According to HSE06, Gd8Nb7O28(PO4) (C2) has a theoretical bandgap energy of 5.38 eV.
At the r²SCAN+rVV10 level, 1T-TiS2 (P-3m1) (remark: doubtful: the gap is so narrow that the bands may be crossed or inverted) shows a theoretical bandgap energy of 0.12 eV. Measurements on TiS2 (P-3m1) find a band gap of 0.3 eV (give or take 0.1, an indirect gap, at an unstated temperature, by angle-resolved photoemission, on a nearly stoichiometric sample).
At the PBEsol level, orthorhombic strontium silver aluminum selenide SrAg₂AlSe₄ (I222) shows a theoretical bandgap energy of 0.00 eV.
According to PBEsol, orthorhombic magnesium gold indium sulfide Mg₂AuInS₄ (Fmm2) has a theoretical bandgap energy of 1.07 eV.
At the HSE06 level, monoclinic cadmium zinc bromide Cd₅ZnBr₁₂ (C2/m) shows a theoretical bandgap energy of 4.10 eV.
At the PBEsol level, BaSrAl2 (Cmcm) shows a theoretical bandgap energy of 0.00 eV.
At the r²SCANh level, orthorhombic cesium palladium sulfide Cs₂PdS₂ (Immm) shows a theoretical bandgap energy of 2.02 eV.
According to HSE06, cubic diamond (carbon) has a theoretical bandgap energy of 5.30 eV. Measurements on it find a band gap of 5.45 eV (diamond).
According to PBEsol, ZrPd6Pt2 (Immm) has a theoretical bandgap energy of 0.00 eV.
According to HSE06, tetragonal VIr₂Zn intermetallic (P4/mmm) (+2% biaxial strain parallel to (001)) has a theoretical bandgap energy of 0.00 eV.
According to PBEsol, Mg2SSe (R-3m) (-3% biaxial strain in the (0001) plane, other dimensions held) has a theoretical bandgap energy of 1.87 eV.
At the DD-RSH-CAM level, CsKNa2Te2 (P4mm) shows a theoretical bandgap energy of 3.49 eV.